SrCo3Pd4O12 (Im-3) / r²SCAN+U / energy of formation -1.07 eV per atom
Zr2IrSi2 (C2/m) / r²SCAN / absorption of a small sphere in water (400 to 700 nm) 12 μm²/μm³ / absorption of a small sphere in water (700 to 1350 nm) 4.8 μm²/μm³
Ba2ZnP2 (No. 72), calculated at 600 K / r²SCAN+rVV10 / cubic forces at classical thermal displacements percent of harmonic 29 / four phonon percent of heat carrying phonons scattering 10 / tunnelling percent of conductivity 14
chalcopyrite MgGeSb2 / r²SCAN+rVV10 / rms displacement along one axis at 0 K (Mg) 0.064 Å / rms displacement along one axis at 0 K (Ge) 0.045 Å / rms displacement along one axis at 0 K (Sb) 0.043 Å
ZrVO4 (No. 12) / r²SCAN+U / net moment 0.00 μB per atom
Sr2TiO3F2 (P4/nmm), O vacancy, site 4f at 0.75 0.25 0.29 / r²SCAN with HSE06 band edges (remark: further charges may be stable) / emission width at 300 K (hole capture at charge +1) 0.67 eV
PbIF (P4/nmm), holes / HSE06 with spin–orbit coupling / highest power factor over relaxation time (with a coefficient of at least 100 microvolt per K, 300 K) 12 ×10¹⁰ W/(m K² s)
MnFeZnN (R3m) / r²SCAN / resistivity times mean free path along worst axis 23.8 ×10⁻¹⁶ Ω m²
KMn3Sb4 (No. 164) / r²SCAN (remark: the magnetic order is undecided) / net moment 1.30 μB per atom
TiSn2O6 (No. 162) / SevenNet-0 (machine-learned potential) / energy of formation -2.02 eV per atom
beta-uranium(VI) oxide (No. 4) / revPBE+D3 / energy of formation -2.79 eV per atom [expt.: formation enthalpy -1220 kJ/mol (β)]
NaBaNpCl6 (P-31c) / r²SCAN+rVV10 / energy of formation -2.52 eV per atom
InxAl1−xAs (x = 0.1875)/InxGa1−xAs (x = 0.25) heterojunction, coherently strained to (001)-oriented In0.6875Al0.3125P / HSE06 with spin–orbit coupling / electron barrier from the first layer into the second -0.603 eV / hole barrier from the first layer into the second -0.463 eV / theoretical first layer's gap 1.957 eV / theoretical second layer's gap 0.891 eV
CoRhBi2 (No. 164) / OFR2 / density 12.40 g/cm³ / states at Fermi level 0.69 per eV per atom
C12H20N2NiO12 (No. 2) / r²SCAN+U+rVV10 / energy of formation -0.71 eV per atom
Sb2Te3 (C2/m), Al on Sb's site, site 4i at 0.24 0 0.68, in the growth that favours it most / r²SCAN+rVV10 with HSE06 band edges (remark: further charges may be stable) / formation energy with Fermi level at valence band top (charge 0) 0.43 eV / formation energy with Fermi level at valence band top (charge -2) 0.73 eV
MgFe2Se4 (No. 2) / r²SCAN / energy of formation -0.61 eV per atom
FeCoPt6 (No. 225), SL with (m, n) = (1, 1) / rVV10 / net moment 0.90 μB per atom
TaFe4Al3 (No. 123) / r²SCAN / log moment slope with log volume 2.06 / hydrostatic bulk modulus 151 GPa
Cs2YPuSe4 (No. 10) / r²SCAN+rVV10 / energy of formation -1.94 eV per atom
Zr2CoPdCu (No. 11) / r²SCAN / electrons per atom (filled shells, Cu 3d) 9.7 / band centre from the Fermi level (filled shells, Cu 3d) -3.00 eV
K2CaPbBr6 (No. 14) / r²SCAN+rVV10 / band centre from the valence band top (filled shells, Br 4p) -1.30 eV
KInSe2 (No. 15), at the r2SCAN+rVV10 geometry / r²SCANh / theoretical band gap 2.64 eV [expt.: KInSe2 (C2/c): optical gap 2.71 eV (at an unstated temperature, from a Tauc plot of absorption, on a film)]
ErCd2 (No. 191) / r²SCAN / resistivity times mean free path along worst axis 14.4 ×10⁻¹⁶ Ω m²
VPd3 on AlGaN2(000-1) / r²SCAN / interface energy 1.53 J/m²
YPd4P2 (Cmmm) / r²SCAN / permittivity at 633 nm (ε1) -3.9 / permittivity at 633 nm (ε2) 15
Sr6RhSb2, (10-10) film, about 8 Å thick (on the ordered crystal's own axes), with Ba for the outermost Sr / PBEsol+D3(BJ)-ATM / work function 2.26 eV
C15H19AuClN3O (No. 4) / r²SCAN+rVV10 / volume 9.8 Å³ per atom
K2SnCl6(110) [Fm-3m] covered by NiS(02-21) [R3m] / r²SCAN+rVV10 / shortest distance across 2.36 Å / interface dipole 0.52 eV
LaFe4Al8 (I4/mmm), -2.25% biaxial strain in the (001) plane / PBEsol+DMFT / largest lasting moment of a d shell in the paramagnet 0.970 μB / largest instantaneous moment of a d shell 1.910 μB / mass enhancement of the quasiparticles 2.455
CaAlSi2 (No. 62) / r²SCAN / states at the Fermi level 0.37 per eV per atom
CaPd3Sn2 (Pnma) / r²SCAN / states at the Fermi level per eV per atom of its element (Ca 3d) 0.30 / states at the Fermi level per eV per atom of its element (Pd 4d) 0.24 / states at the Fermi level per eV per atom of its element (Sn 5s) 0.095 / states at the Fermi level per eV per atom of its element (Sn 5p) 0.47